DFT results

1. Hg<sub>3</sub>PCl<sub>3</sub> (P-3m1): DFT-r2SCAN volume 26.8 Å³ per atom
2. CaGaSiH (P3m1), biaxially strained by -3% in the (0001) plane: DFT-PBEsol volume 15.8 Å³ per atom [experiment: unstrained CaGaSiH (P3m1): volume 17.26 Å³/atom (diffraction)]
3. Rb<sub>2</sub>NbO<sub>2</sub>N (Cmce): r2SCAN+rVV10 volume 20.7 Å³ per atom
4. RbNbMoO<sub>6</sub> (P2): DFT-r2SCAN volume 14.0 Å³ per atom
5. cubic ZnTe: r2SCANh volume 28.6 Å³ per atom [experiment: volume 28.08 Å³/atom (diffraction)]
6. PtBeSi<sub>3</sub> (R3m): DFT-r2SCAN volume 16.1 Å³ per atom
7. Ag2S (Pn-3m): DFT-PBE volume 26.9 Å³ per atom [experiment: Ag2S (P21/c): volume 18.90 Å³/atom (diffraction)]
8. cubic antiperovskite Na<sub>3</sub>OI: DFT-PBEsol volume 20.4 Å³ per atom
9. CaPd<sub>2</sub>O<sub>4</sub> (I4<sub>1</sub>/a): DFT-PBE volume 12.5 Å³ per atom
10. Al3Sb2As (I-4m2): PET-MAD-S 1.6 (machine-learned potential) volume 27.2 Å³ per atom
11. Sm<sub>2</sub>SiO<sub>4</sub>Te (Pbcm): DFT-r2SCAN volume 15.5 Å³ per atom [experiment: volume 15.22 Å³/atom (diffraction)]
12. Si<sub>3</sub>HfCN<sub>3</sub> (P4mm): DFT-PBEsol volume 9.4 Å³ per atom
13. Cs<sub>2</sub>OsO<sub>4</sub> (P2<sub>1</sub>/c): DFT-r2SCAN volume 23.2 Å³ per atom
14. cubic SrF<sub>2</sub> (Fm-3m), P = 6 GPa: MS2 volume 15.2 Å³ per atom [experiment: SrF2 (Fm-3m) at ambient pressure: volume 15.54 Å³/atom (diffraction)]
15. Li<sub>3</sub>Si (Pm-3m): MACE-MPA-0 (machine-learned potential) volume 15.1 Å³ per atom
16. Ba5Ga2Se8 (Cmce): r2SCAN+rVV10 volume 29.9 Å³ per atom
17. K<sub>2</sub>HgSe<sub>2</sub> (Pbam): r2SCAN+rVV10 volume 31.8 Å³ per atom
18. ScRh<sub>3</sub> (Pm-3m): r2SCAN+rVV10 volume 14.8 Å³ per atom [experiment: volume 14.93 Å³/atom (diffraction)]
19. ScSn<sub>3</sub>F<sub>9</sub> (R-3): r2SCAN+rVV10 volume 16.8 Å³ per atom
20. Cu<sub>2</sub>ZnTcO<sub>6</sub> (Cmmm): DFT-r2SCAN volume 10.4 Å³ per atom
21. CuAsO<sub>4</sub> (P4<sub>2</sub>/m): DFT-r2SCAN volume 13.1 Å³ per atom
22. Nb2CS2 (R-3m): r2SCAN+D3 volume 15.7 Å³ per atom [experiment: volume 15.76 Å³/atom (diffraction)]
23. Be<sub>2</sub>BC (P-3m1): DFT-r2SCAN volume 6.6 Å³ per atom
24. CoOsO4 (I-4): DFT-PBE volume 19.8 Å³ per atom
25. Rb (Im-3m), at 4.5 GPa: DFT-r2SCAN volume 52.6 Å³ per atom [experiment: Rb (Im-3m) at ambient pressure: volume 88.14 Å³/atom (77 K, diffraction)]
26. Tl2SrSiS4 (Ama2): DFT-PBE volume 26.9 Å³ per atom
27. ordered In<sub>0.5</sub>Ga<sub>0.5</sub>N (R3m), biaxially strained by -3.6% in the (0001) plane: PET-MAD-S 1.6 (machine-learned potential) volume 12.7 Å³ per atom
28. Pb<sub>2</sub>SnS<sub>2</sub>Se (I4/mmm), biaxially strained by +1.5% in the (001) plane: PET-OMat-S (machine-learned potential) volume 28.0 Å³ per atom
29. BaPd<sub>2</sub>Ge (Pmmn): DFT-r2SCAN volume 23.6 Å³ per atom
30. Ga<sub>2</sub>AlN<sub>3</sub> (P3m1): DFT (LDA) volume 10.8 Å³ per atom
31. antifluorite Li<sub>2</sub>Se: PET-MAD-S 1.6 (machine-learned potential) volume 17.9 Å³ per atom [experiment: volume 18.05 Å³/atom (diffraction)]
32. TiGeSi (Fdd2): DFT-r2SCAN volume 14.9 Å³ per atom